compound & symmetry & measured & method & remark & result \\
\hline
Ba₄AsPO & #63 & - & r2SCAN with spin–orbit coupling & The undoped crystal's own electrons and holes change the coefficient by 10 μV/K or more up to 10¹⁸ per cm³ at 900 K, and the second set's often at heavier doping and lower temperature too. Those values hang on the gap, and on giving electrons and holes the same relaxation time. r2SCAN usually makes a gap too narrow. HSE06 gives these bands a gap of 1.19 eV & undoped Seebeck coefficient with scattering by density of states (600 K) -646 μV/K; undoped Seebeck coefficient with scattering by density of states (900 K) -487 μV/K \\
MgIn2(BO3)2 & P-1 & - & r2SCAN & - & elastic constant (C11) 290 GPa; elastic constant (C12) 79.2 GPa; elastic constant (C13) 76.0 GPa; elastic constant (C22) 174 GPa; elastic constant (C23) 54.7 GPa; elastic constant (C33) 93.5 GPa \\
potassium Kurrol's salt (KPO3) & P21/c & KPO3 (Pnma): volume 17.11 Å³/atom (diffraction) & r2SCAN & - & volume 16.2 Å³ per atom \\
PtIn₆Bi₂ & #189 & - & r2SCAN+rVV10 & - & field gradient Vzz (Bi) -14.1 ×10²¹ V/m²; field gradient's asymmetry (Bi) 0.00; quadrupole coupling size (Bi) 144 MHz; highest NQR line (Bi) 24.0 MHz \\
Rb2AgNp3O12 & R-3m & - & HSE06 & - & calculated band gap 2.53 eV \\
Ti₂MnRh₃ & #123 & - & r2SCAN & metallic, and in good metals electrons carry most of the heat & bulk over shear modulus 3.36; longitudinal sound speed 5.51 km/s; transverse sound speed 2.54 km/s; mean sound speed 2.87 km/s; Debye temperature 349 K; minimum lattice thermal conductivity 0.99 W/(m K) \\
V₅Cr₃ & #123 & - & r2SCAN & - & magnetic moment 0.15 μB per atom \\
MgSO₄·H₂O & #15 & highest zone-centre phonon 3388 cm⁻¹ (powder, 295 K, Raman) & r2SCAN & without LO-TO splitting & highest zone-center phonon 3326 cm⁻¹ \\